{"compound": "Mg3In2Bi", "space_group": "P4/mmm", "method": "r2SCAN", "ΔH_f [eV atom⁻¹]": -0.10}
{"compound": "Zn4HgSeTe4", "space_group": "I-4", "method": "r²SCAN+rVV10", "remark": "doubtful: it includes the strain energy of another functional's geometry", "ΔH_f [eV atom⁻¹]": -0.50}
{"compound": "NbIr", "space_group": "P4/mmm", "method": "OFR2", "ΔH_f [eV atom⁻¹]": -0.56}
{"compound": "Ti2CoRuGe2", "space_group": "Pmc21", "method": "mBEEF", "ΔH_f [eV atom⁻¹]": -0.66}
{"compound": "BaSr2Fe2SnO9", "space_group": "P-3m1", "method": "HSE06", "ΔH_f [eV atom⁻¹]": -2.07}
{"compound": "(H3O)C2O2Cl3·5H2O", "space_group": "P-1", "method": "r²SCAN+rVV10", "ΔH_f [eV atom⁻¹]": -0.95}
{"compound": "ScMg2Ru", "space_group": "Immm", "method": "r2SCAN", "ΔH_f [eV atom⁻¹]": -0.20}
{"compound": "Ba2Au7Zn12", "space_group": "P-6", "method": "r2SCAN", "ΔH_f [eV atom⁻¹]": -0.36}
{"compound": "K2HSI", "space_group": "P2_1/m", "method": "PET-MAD-S 1.6 (machine-learned potential)", "ΔH_f [eV atom⁻¹]": -1.28}
{"compound": "Ba6Bi2PSe", "space_group": "P2_1/c", "method": "r²SCAN+rVV10", "ΔH_f [eV atom⁻¹]": -1.36}
{"compound": "V2Pd3Au3", "space_group": "Fmmm", "method": "r²SCAN+rVV10", "ΔH_f [eV atom⁻¹]": -0.18}
{"compound": "Ta4FeGa", "space_group": "P4/mcc", "method": "r2SCAN", "ΔH_f [eV atom⁻¹]": -0.16}
{"compound": "α-SrSiO3", "space_group": "C2/c", "method": "HSE06", "ΔH_f [eV atom⁻¹]": -3.13, "experimental value": "formation enthalpy = -1633 kJ/mol, or -3.386 eV/atom (298 K, Kubaschewski's thermochemical tables)"}
{"compound": "ilmenite-type NiTiO3", "method": "rev-vdW-DF2", "ΔH_f [eV atom⁻¹]": -2.23, "experimental value": "formation enthalpy = -1202 kJ/mol (298 K, Kubaschewski's thermochemical tables)"}
{"compound": "BaSbAsP", "space_group": "Cm", "method": "r2SCAN", "ΔH_f [eV atom⁻¹]": -0.70}
{"compound": "Sr4InBi8", "space_group": "Pmm2", "method": "r²SCAN+rVV10", "ΔH_f [eV atom⁻¹]": -0.60}
{"compound": "LaY2In3", "space_group": "P4/mmm", "method": "WC", "ΔH_f [eV atom⁻¹]": -0.55}
{"compound": "Ni6In2N", "space_group": "Fm-3m", "method": "r2SCAN", "ΔH_f [eV atom⁻¹]": -0.11}
{"compound": "Cs2K3LiF6", "space_group": "C2", "method": "PET-MAD-S 1.6 (machine-learned potential)", "ΔH_f [eV atom⁻¹]": -2.89}
{"compound": "K3SiCl7", "space_group": "P4/mbm", "method": "PBEsol", "ΔH_f [eV atom⁻¹]": -1.62}
{"compound": "Na2MgHgF6", "space_group": "R3", "method": "r2SCAN", "ΔH_f [eV atom⁻¹]": -2.81}
{"compound": "LiCrGe2O6 pyroxene", "method": "r2SCAN", "ΔH_f [eV atom⁻¹]": -2.05}
{"compound": "Sr2NbO4", "space_group": "I4/mmm", "method": "r²SCAN+rVV10", "ΔH_f [eV atom⁻¹]": -3.10}
{"compound": "Ca4PdSe6", "space_group": "R-3c", "method": "PBEsol", "ΔH_f [eV atom⁻¹]": -1.46}